rVV10 predicts that hexagonal Ti₅Si₃ has a shear modulus (isotropic average) of 92.8 GPa, a Young's modulus (isotropic average) of 228 GPa, an isotropic Poisson's ratio of 0.228, an elastic stiffness c11 of 280 GPa, an elastic stiffness c12 of 112 GPa and an elastic stiffness c13 of 53.1 GPa. Measurements on it find a shear modulus of 96 GPa (single crystal, Hill average of elastic constants measured by resonance), a Young's modulus of 234 GPa (single crystal, Hill average of elastic constants measured by resonance), a Poisson's ratio of 0.22 (hexagonal D88 (Mn5Si3 type), single crystal, derived from measured single-crystal elastic constants), a C11 of 285 GPa (hexagonal Ti5Si3, 298 K), a C12 of 106 GPa (single crystal, rectangular parallelepiped resonance) and a C13 of 53 GPa. r2SCAN predicts that MgMo2O4 (I-4m2) has a mass per unit volume of 6.23 g cm⁻³, a formation energy with respect to competing phases of 154 meV/atom and a cohesive energy of 5.58 eV per atom. r2SCAN gives V6MnFe (P4/mmm) a L* of 83, an a* of -3, a CIELAB b* of 3 and a colour coordinate C* (CIELAB) of 5. r²SCAN+rVV10 predicts that zinc-blende InSb (F-43m) (remark: may be too low, without LO-TO splitting) has a frequency of the highest phonon mode of 182 cm^-1. r2SCAN gives Rh₇Mg (Fm3̄m) an elastic constant C11 of 361 GPa, an elastic constant C12 of 183 GPa and an elastic constant C44 of 170 GPa. r2SCAN gives PaCs₅F₉ (Cmc2₁) a Pa-projected spin moment magnitude from a calculation with spin-orbit coupling of 0.76 Bohr magnetons and a total spin mag. moment incl. SO coupling of 0.94 μB per formula unit. PBEsol gives AgIrSc₂ (Fm3̄m) a bulk modulus of 135 GPa. r2SCAN predicts that Sn₂RuSr (P2₁/m) has a mean Bader effective charge Q_B of Sr of 1.39 e, a mean Bader effective charge Q_B of Ru of -0.90 e and a mean Bader effective charge Q_B of Sn of -0.24 e. MACE-MPA-0 (machine-learned potential) predicts that the (11-20) surface of MgZrO3 (R-3) (5.3 Å film) has a surface formation energy of 0.91 J/m^2. r2SCAN predicts that Sr₃N₂ (R3̄c) has a ΔE(VB1–VB2) of 0.00 eV. r²SCAN+rVV10 gives F-43m HoNiSb(110) on F-43m GaAs(110) an ideal work of separation of 1.38 J/m^2, a shortest distance across the interface of 2.39 Å and an interface dipole potential step ΔV of -0.903 eV. r²SCAN+rVV10 gives amorphous W/Ga-doped ZnO (14 cation % W and 9 cation % Ga) (remark: a learned potential made the glass) a mean Born effective charge of gallium of 2.90 e, a mean Born effective charge of oxygen of -2.02 e, a mean Born effective charge of tungsten of 5.28 e and a mean Born effective charge of zinc of 2.17 e. r2SCAN predicts that Li2Ca7TlN2 (Cmmm) has a closest Ca–N contact distance of 2.29 Å, a nearest-neighbour spacing d(Li–Li) of 3.09 Å and a closest Ca–Tl contact distance of 3.42 Å. r²SCAN+rVV10 predicts that InBiSe₃ (Cmc2₁) has an E_hull of 24 meV/atom, a cohesive energy of 3.19 eV per atom, a mass per unit volume of 6.64 g cm⁻³ and a heat of formation with spin-orbit effects included of -0.479 eV per atom. r2SCAN gives Pd₄MnLa₂Ge₃ (P4̄m2) a formation energy per atom of -0.82 eV per atom. r2SCAN gives Heusler GaMnCo₂ (Fm3̄m) (at T = 600 K) a median heat-carrier MFP of 13 nm, a median speed of heat-carrying phonons of 2.8 km/s and a median relaxation time of heat-carrying phonons of 4.7 ps. r2SCAN predicts that Al₃CuPt₂Zr₃ (P6̄2m) has a Fermi-level DOS including spin-orbit effects of 0.51 per eV per atom and a cohesive energy E_c including the spin-orbit interaction of 5.53 eV per atom. r²SCAN+U predicts that V4Mo2O13 (P1) has a hole eff. mass (39° from bc-plane normal) of 1.0 m_0 and a hole effective mass at 42° from the b axis of 12 m_0. r²SCAN+D3(BJ) predicts that 3R-NbS₂ (under biaxial strain of -0.5% in the (0001) plane) has a lowest optical phonon frequency at Γ (imaginary shown as negative) of 222.0 cm^-1. r2SCAN predicts that Cu₂Ba₃O₄F₂ (I4/mmm) has a G of 45.2 GPa, an E of 117 GPa, a Poisson ratio of 0.29, a mass per unit volume of 6.19 g cm⁻³, a bulk modulus of 93.1 GPa and an elastic anisotropy (universal index) of 0.57. r2SCAN predicts that Pt2ZrO6 (P-31m) has a G of 92.9 GPa, an E of 245 GPa, a Poisson ratio of 0.32, a mass per unit volume of 9.26 g cm⁻³, a bulk modulus of 210 GPa and an elastic anisotropy (universal index) of 1.1. r2SCAN predicts that ZnAg₄La (F4̄3m) has an elastic constant C11 of 106 GPa, an elastic constant C12 of 70.4 GPa and an elastic constant C44 of 29.1 GPa. r²SCAN+rVV10 predicts that gamma-GeTe (Pnma) has a closest Ge–Te contact distance of 2.85 Å. r²SCAN+rVV10 gives a (0001)-oriented surface of ScY₃O₆ (R3̄) a surface formation energy of 1.59 J/m^2.